PBEsol predicts that copper has a C44 of 91.87 GPa, a VRH Poisson's ratio of 0.341, a longitudinal sound speed in the polycrystalline material of 5.115 km/s, a transverse sound velocity vt of the polycrystalline aggregate of 2.512 km/s and a θD from the mean sound velocity of 373.7 K. As measured, it has a C44 of 75.4 GPa (fcc), a Poisson's ratio of 0.33 (fcc, polycrystal), a longitudinal speed of sound of 4.76 km/s (polycrystal, 295 K), a transverse speed of sound of 2325 m/s (298 K, annealed) and a Debye temperature of 315 K (fcc, mean value). PET-OMAD-S (machine-learned potential) gives alpha-silver gallium oxide (#166) a C44 of 14.50 GPa and a VRH Poisson's ratio of 0.358. PET-OMAD-S (machine-learned potential) predicts that beta-lithium nitride (#194) has a C44 of 48.11 GPa, a VRH Poisson's ratio of 0.207, a longitudinal sound speed in the polycrystalline material of 8.987 km/s, a transverse sound velocity vt of the polycrystalline aggregate of 5.464 km/s and a θD from the mean sound velocity of 883.4 K. Experiment gives Li3N (alpha, hexagonal, P6/mmm) a Debye temperature of 670 K (single crystal, calorimetric, heat-pulse relaxation calorimetry). PET-OMAD-S (machine-learned potential) gives RbLaS2 (R-3m) a C44 of 20.42 GPa, a VRH Poisson's ratio of 0.266, a longitudinal sound speed in the polycrystalline material of 3.755 km/s, a transverse sound velocity vt of the polycrystalline aggregate of 2.120 km/s and a θD from the mean sound velocity of 226.6 K. PBEsol gives L21 AlCu2Zr a C44 of 69.13 GPa, a polarization-averaged intraband plasma energy of 5.359 eV, a mean ρ0 × λ over crystal directions of 12.11 10⁻¹⁶ Ω m², a VRH Poisson's ratio of 0.337, a longitudinal sound speed in the polycrystalline material of 5.528 km/s and a transverse sound velocity vt of the polycrystalline aggregate of 2.741 km/s. SevenNet-0 (machine-learned potential) gives MoWTaAs3 (#156) a C44 of 75.06 GPa, a VRH Poisson's ratio of 0.369, a longitudinal sound speed in the polycrystalline material of 4.524 km/s, a transverse sound velocity vt of the polycrystalline aggregate of 2.062 km/s and a θD from the mean sound velocity of 269.9 K. PBEsol gives indium nitride a C44 of 47.66 GPa, a VRH Poisson's ratio of 0.325, a calculated Vickers hardness (empirical relation) of 8.119 GPa, a longitudinal sound speed in the polycrystalline material of 5.488 km/s, a transverse sound velocity vt of the polycrystalline aggregate of 2.794 km/s and a θD from the mean sound velocity of 373.6 K. In the lab, it shows a Vickers hardness of 11.2 GPa and a Debye temperature of 660 K (wurtzite, calorimetric, calorimetry). In the lab, InN (P63mc) shows a C44 of 55 GPa (film, grazing-incidence inelastic x-ray scattering). PET-MAD-S 1.6 (machine-learned potential) predicts that hexagonal close-packed yttrium has a C44 of 21.92 GPa, a VRH Poisson's ratio of 0.251, a longitudinal sound speed in the polycrystalline material of 3.936 km/s, a transverse sound velocity vt of the polycrystalline aggregate of 2.271 km/s and a θD from the mean sound velocity of 232.6 K. In experiments on Y (P63/mmc), the C44 is 24 GPa, the Poisson's ratio is 0.258 (hcp), the longitudinal speed of sound is 4280 m/s (α), the transverse speed of sound is 2420 m/s (α) and the Debye temperature is 256 K (calorimetric). PET-OMAD-S (machine-learned potential) predicts that AgBaSb (#194) has a C44 of 24.16 GPa, a VRH Poisson's ratio of 0.233, a longitudinal sound speed in the polycrystalline material of 3.378 km/s, a transverse sound velocity vt of the polycrystalline aggregate of 1.992 km/s and a θD from the mean sound velocity of 210.4 K. PET-OMAD-S (machine-learned potential) gives chalcopyrite zinc tin arsenide (#122) a C44 of 38.76 GPa, a VRH Poisson's ratio of 0.287, a longitudinal sound speed in the polycrystalline material of 4.181 km/s, a transverse sound velocity vt of the polycrystalline aggregate of 2.286 km/s and a θD from the mean sound velocity of 259.4 K. Experiment gives ZnSnAs2 (I-42d) a transverse speed of sound of 2.49 km/s and a Debye temperature of 271 K (chalcopyrite). r2SCAN gives Ir2Sb (#225) a C44 of 64.91 GPa, a polarization-averaged intraband plasma energy of 6.935 eV, a mean ρ0 × λ over crystal directions of 10.60 10⁻¹⁶ Ω m², a VRH Poisson's ratio of 0.353, a longitudinal sound speed in the polycrystalline material of 4.506 km/s and a transverse sound velocity vt of the polycrystalline aggregate of 2.147 km/s. EAM (force field) predicts that W7Ta (P-4m2) has a C44 of 99.91 GPa, a VRH Poisson's ratio of 0.292, a longitudinal sound speed in the polycrystalline material of 4.847 km/s, a transverse sound velocity vt of the polycrystalline aggregate of 2.628 km/s and a θD from the mean sound velocity of 340.9 K.